When Re₆CoNi in P-6m2 is calculated with LDA (remark: doubtful: it includes the strain energy of another functional's geometry), the formation energy is 0.06 eV/atom.
We ran r²SCAN on monoclinic BiMnO₃ in C2/c and found that its magnetic moment is 0.80 μB/atom. Measurements on BiMnO3 (C2/c) find a saturation moment per atom of 0.784 μB (monoclinic distorted perovskite, magnetization).
We ran GGA-PBEsol on C40 TiSi₂ (+1% biaxial strain in the (10-10) plane) and found that its density of states within about 0.2 eV of the Fermi level is 0.405 states/eV per atom, its energy relative to the unstrained cell is 3.202 meV/atom and its mean in-plane stress, positive in tension is 3.910 GPa.
When olivine-type Lu₂ZnS₄ is calculated with r²SCAN, the calculated band gap is 2.70 eV. In the lab, it shows a band gap of 3.7 eV (olivine type).
When MnCo5Pt2 in I4/mmm is calculated with HSE, the magnetic moment is 1.86 μB/atom.
We ran GGA-PBEsol on VNb₂Cr₂N₅ in Imm2 and found that its volume is 9.3 Å³/atom.
When Ca₅Ga₂As₆ in Pbam is calculated with r²SCAN, the electronic permittivity is 10.5, the ionic permittivity is 7.48, the refractive index is 3.23, the birefringence is 0.230, the reflectance below the gap is 0.278 and the electronic polarisability is 56.3 Å³ per formula unit.
We ran r²SCAN on Ba₂Ca₃InAl₅ in P-6m2 and found that its permittivity at 633 nm (ε1) is 0.55 and its permittivity at 633 nm (ε2) is 16.
When the (110) face of Cd₃ZnTe₄ in P-43m (terminated by CdZnTe₂ over Te, from the bulk band edges) is calculated with r2SCAN+rVV10, the surface ionization energy is 5.53 eV.
When Ba₂CuHgO₄ in P4/mmm is calculated with r²SCAN, the magnetic moment is 0.00 μB/atom.
We ran HSE on the (100) surface of Fe5Ga in Cmmm (3.9 Å film) and found that its work function is 4.41 eV.
When Ca₃C₃Se in P3m1 is calculated with HSE, the calculated least direct gap is 2.31 eV and the calculated band gap with spin-orbit coupling is 2.07 eV.
When MgHgO₂ in R-3m is calculated with DD-RSH-CAM, the calculated band gap is 4.26 eV.
We ran r²SCAN on CaMgMo₂N₆ in P1 (+2% biaxial strain in the (010) plane) and found that its energy relative to the unstrained cell is 5.519 meV/atom and its mean in-plane stress, positive in tension is 3.365 GPa.
We ran PET-OMAD-S (machine-learned potential) on InSb₄Al₂N₇ in R3m and found that its volume is 15.9 Å³/atom.
When K₃TeCl in P2₁/m is calculated with r2SCAN+rVV10, the energy above hull is 56 meV/atom, the cohesive energy is 2.90 eV/atom, the density is 2.40 g/cm³ and the formation energy with spin-orbit coupling is -1.579 eV/atom.
We ran r2SCAN+rVV10 on YCu₂Sb₂O₄Se₂ in I4/mmm and found that its electrons per atom (filled shells, Sb 5p) is 1.5, its band centre from the Fermi level (filled shells, Sb 5p) is -5.32 eV, its electrons per atom (filled shells, O 2p) is 5.0, its band centre from the Fermi level (filled shells, O 2p) is -4.78 eV, its electrons per atom (filled shells, Se 4p) is 4.8 and its band centre from the Fermi level (filled shells, Se 4p) is -3.39 eV.
When HfTe in P-3m1 is calculated with r2SCAN+D4, the formation energy is -0.60 eV/atom.
We ran r²SCAN on the 193Ir Mössbauer spectrum of FeNi4Ir in Cmmm and found that its isomer shift against Ir metal (Ir) is 0.72 mm/s.
When a vacancy–Si defect pair (Vac_Ga–Si_Ga) in zincblende GaP in F-43m is calculated with HSE (remark: Si_Ga–v_Ga can rearrange into a lower defect; shallow levels aren't counted), the highest stable charge is 1 e and the lowest stable charge is -2 e.
We ran r²SCAN on EuNi₂Ge₂ in I4/mmm and found that its colour CIELAB (L*) is 68, its colour CIELAB (a*) is 5, its colour CIELAB (b*) is 0.00 and its colour CIELAB (C*) is 5.
When CaCdMgSi₂ in I-4m2 is calculated with GGA-PBEsol, the lowest optical phonon at the zone centre (negative if imaginary) is 87.38 cm⁻¹.
When AlGa₃Si₂O₁₀ in Cm is calculated with r²SCAN, the calculated band gap is 4.42 eV.
When Y₂O₂Te in Fddd (at 600 K) is calculated with r²SCAN, the lattice thermal conductivity within one 100 nm grain (a) is 2.3 W/(m K), the lattice thermal conductivity within one 100 nm grain (b) is 1.7 W/(m K) and the lattice thermal conductivity within one 100 nm grain (c) is 2.4 W/(m K).
We ran r²SCAN on Sr2Ir3Zn2 in C2/m and found that its sizes of spin moments (with spin-orbit coupling, Ir) is 0.22 μB.
When Sc₄As₃Te in P6₃/mmc is calculated with r²SCAN, the volume is 21.6 Å³/atom.
When CaIn₂Bi in P4/mmm is calculated with PET-MAD-S 1.6 (machine-learned potential) (remark: without LO-TO splitting), the highest zone-center phonon is 174 cm-1.
When Sr₅Ge₇ in P-62m is calculated with r²SCAN, the absorption of a small sphere in water (400 to 700 nm) is 12 μm²/μm³ and the absorption of a small sphere in water (700 to 1350 nm) is 7.9 μm²/μm³.
We ran r2SCAN+U on MgV₂O₄ in I4₁/a and found that its highest phonon frequency is 699 cm-1, its highest longitudinal phonon frequency at gamma is 699 cm-1, its mean phonon frequency is 398 cm-1, its Debye temperature of the mean phonon frequency is 764 K, its widest phonon gap is 36 cm-1 and its zero point energy is 74.1 meV/atom.
We ran r2SCAN+rVV10 on P6222 NbSi2(10-11) on Fm-3m LaN(100) (remark: this method failed a lab check: work of separation) and found that its work of separation is 1.91 J/m².
When hexagonal close-packed Xe is calculated with r2SCAN+rVV10, the field gradient Vzz (Xe) is 0.006 ×10²¹ V/m², the field gradient's asymmetry (Xe) is 0.00, the quadrupole coupling size (Xe) is 0.017 MHz and the highest NQR line (Xe) is 0.009 MHz.
We ran r2SCAN + SOC on HfVFe in Imma and found that its magnetic anisotropy constant is 3.32 MJ/m³, its magnetic anisotropy energy is 0.47 meV per magnetic atom and its spin magnetisation is 0.13 T.